DFT results

r2SCAN predicts that orthorhombic Cu5CoPd3Pt (space group Pmm2, no. 25) has a unit cell dimension a of 2.742 Å, a unit-cell edge length b of 3.463 Å, a c of 13.67 Å, a density of 11.40 g/cc and a ⟨d_NN⟩ of 2.580 Å.

PBE gives Li2ZnGe (space group F-43m) a unit cell dimension a of 6.168 Å. Experimentally, it has a = 6.123 Å (cubic, single crystal, 298 K, single-crystal X-ray diffraction).

PBE+D3 gives cubic Tl2O3 a unit cell dimension a of 10.690 Å. When it is measured, a = 10.59 Å (D5_3 (bixbyite type), diffraction).

r²SCAN-L gives monoclinic CsSbSe2 (space group P2_1/c, no. 14) a unit cell dimension a of 7.875 Å, a unit-cell edge length b of 10.227 Å, a c of 7.454 Å and a β of 101.72 °.

r²SCAN+rVV10 predicts that orthorhombic Os2Si3 (space group Pbcn, no. 60) has a unit cell dimension a of 11.164 Å, a unit-cell edge length b of 8.952 Å and a c of 5.581 Å. Experimentally, it has a = 11.094, b = 8.927, c = 5.551 Å (diffraction, on the paper's own axes).

RPBE gives orthorhombic CaTaO2N (space group Pmc2_1, no. 26) a unit cell dimension a of 7.893 Å, a unit-cell edge length b of 5.658 Å and a c of 5.784 Å.

r²SCAN+D3 gives hexagonal GeO2 a unit cell dimension a of 4.946 Å and a c of 5.656 Å. When it is measured, a = 4.972, c = 5.648 Å (quartz type).

r²SCAN+D3(BJ) gives C10H10F6IN2P (space group C2/m) (-1% biaxial strain in the (100) plane) a unit cell dimension a of 13.71 Å, a unit-cell edge length b of 6.513 Å, a c of 8.078 Å, a density of 2.052 g/cc, a ⟨d_NN⟩ of 1.262 Å and a minimum first-shell distance around P of 1.617 Å. When C10H10F6IN2P (C2/m) is measured, a = 13.683, b = 6.749, c = 8.405 Å (single crystal, 170 K, single-crystal X-ray diffraction, on the paper's own axes).

r2SCAN predicts that monoclinic Zr6CN5 (space group C2/m, no. 12) has a unit cell dimension a of 5.644 Å, a unit-cell edge length b of 9.779 Å, a c of 5.649 Å, a density of 7.112 g/cc, a ⟨d_NN⟩ of 2.287 Å and a lattice parameter β (conventional cell) of 109.5 °.

r2SCAN gives monoclinic Sc2In2Al3N7 (space group Cm, no. 8) (uniaxially strained by -2.4% along [010]) a unit cell dimension a of 9.849 Å, a unit-cell edge length b of 4.332 Å, a c of 6.957 Å, a density of 5.643 g/cc, a ⟨d_NN⟩ of 2.073 Å and a minimum first-shell distance around Sc of 2.161 Å.

PBEsol predicts that monoclinic Sc2AlN3 (space group P2/m, no. 10) has a unit cell dimension a of 5.349 Å, a unit-cell edge length b of 3.078 Å, a c of 7.538 Å, a density of 4.252 g/cc, a ⟨d_NN⟩ of 2.141 Å and a lattice parameter β (conventional cell) of 90.32 °.

r²SCAN+D3(BJ) predicts that triclinic C4H5BrN2O (space group P-1, no. 2) (under 1 GPa pressure) (remark: doubtful: two programs disagree under rVV10) has a unit cell dimension a of 6.209 Å, a unit-cell edge length b of 6.883 Å and a c of 7.011 Å.